DFT results

| Compound | Symmetry | System | Theory | Remark | Result | expt. |
|---|---|---|---|---|---|---|
| CaPt2Sc2 | I4/mmm, tetragonal | - | r²SCAN | - | elastic constant (C11) 111 GPa; elastic constant (C12) 74.6 GPa; elastic constant (C13) 76.4 GPa; elastic constant (C33) 146 GPa; elastic constant (C44) 17.8 GPa; elastic constant (C66) 35.3 GPa | - |
| CdMoTa2 | P4/mmm, tetragonal | - | PET-MAD-S 1.6 (machine-learned potential) | - | elastic constant C44 92.17 GPa; Poisson's ratio (Hill average) 0.319; longitudinal speed of sound in a polycrystal 4.133 km/s; transverse speed of sound in a polycrystal 2.133 km/s; elastic Debye temperature 271.8 K | - |
| AlAsO4 | Cmmm | - | r²SCAN+rVV10 | - | bulk modulus 243 GPa | AlAsO4 (low-quartz type, P3121): bulk modulus = 36 GPa (single crystal, single-crystal X-ray diffraction in diamond-anvil cell) |
| AgLaSe3Sr | Pnma, orthorhombic | - | r²SCAN+rVV10 shifted to the HSE06 gap | - | refractive index at 589 nm (along a) 2.75; refractive index at 589 nm (along b) 2.79; refractive index at 589 nm (along c) 2.77 | - |
| C7H6AgN5 | P21/c, monoclinic | - | HSE06 | - | calculated band gap 3.86 eV | - |
| AlIrPa | P-62m, hexagonal | - | r²SCAN | - | nearest neighbours (Ir–Al) 2.61 Å; nearest neighbours (Pa–Ir) 2.92 Å | - |
| Cd3S2Te(100) slab | Fdd2, orthorhombic | top layer Cd, then CdTeS2 | r²SCAN+rVV10 | - | surface energy 0.47 J/m² | - |
| amorphous Al67Ta33 oxide | - | - | r²SCAN with HSE06's shift | a learned potential made the glass | calculated Tauc gap 4.995 eV; refractive index at 633 nm 1.847 | - |